First-principles data

| Compound | Space group | System | Theory | Result | observed |
|---|---|---|---|---|---|
| Ca3Ni4Ge4 | I-43m | - | r²SCAN | ħω_p 2.94 eV; √⟨v_F²⟩ 2.88 ×10⁵ m/s; figure of merit ρ0λ 17.9 ×10⁻¹⁶ Ω m² | - |
| Ba5 Bi5 In4 | P4nc | - | r²SCAN+rVV10 | shear elastic modulus 13.6 GPa; modulus of elasticity in tension 36.1 GPa; Poisson ratio 0.32; ρ 7.15 g/cm^3; K 33.8 GPa; elastic anisotropy index Aᵁ 0.55 | - |
| Pd(100)–1L-GaSe interface | - | - | r²SCAN+rVV10 | work of separation without relaxation 1.264 J/m²; out-of-plane spacing between the 2D layer and the electrode 2.218 Å; work function Φ of the contact 5.195 eV; vacuum-level shift ΔE_vac upon sheet adsorption -0.658 eV | - |
| Nb4 Ni1 | Fmmm | - | r²SCAN | stiffness matrix element C11 230 GPa; stiffness matrix element C12 160 GPa; stiffness matrix element C13 144 GPa; stiffness matrix element C22 255 GPa; stiffness matrix element C23 139 GPa; stiffness matrix element C33 266 GPa | - |
| As1 F7 Pb1 | P-1 | - | r²SCAN+rVV10 | average volume per atom 12.7 A^3/atom | volume = 13.17 Å³/atom (diffraction) |
| O8 Si3 Sn1 | P-4m2 | - | r²SCAN | ρ 2.365 g/cm^3; mean nearest-neighbor separation 1.629 Å; a 5.414 Å; lattice constant c 7.928 Å; average distance between Si and its 4 nearest neighbours 1.610 Å; average distance between Sn and its 4 nearest neighbours 1.892 Å | - |
| La1 N3 Y2 | C2/m | - | r²SCAN | average volume per atom 16.0 A^3/atom | - |
| Cs2LiScCl6 | Fm-3m | - | r²SCAN+rVV10 | effective mass of electrons 3.80 m_e | - |
| NpIr2Si2 | P4/nmm | - | r²SCAN | n(Np 6d) per atom summed over filled states 2.5; Np 6d-band center vs. EF (occupied states) -3.41 eV; n(Np 5f) per atom summed over filled states 4.1; Np 5f-band center vs. EF (occupied states) -0.85 eV; n(Ir 5d) per atom summed over filled states 8.0; Ir 5d-band center vs. EF (occupied states) -3.55 eV | - |
| Mg3 S2 Se1 Te1 Zn1 | Pm | - | HISS | calculated Eg 3.35 eV | - |
| Ag2 As1 P1 S4 | P1 | 300 K | r²SCAN+rVV10 | κL 1.2 W/m-K; monoisotopic lattice thermal conductivity 1.2 W/m-K; lattice thermal conductivity including grain-boundary scattering (100 nm grains) 0.86 W/m-K; thermal diffusivity of the lattice 0.71 mm²/s; CV/V 1.64 MJ/(m³ K); heat-capacity-weighted phonon–phonon linewidth in per cent of frequency 4.5 | - |
| CsGaBr3 | C2/m | - | r²SCAN | avg. NN distance at the Cs site (9 neighbors) 3.835 Å | - |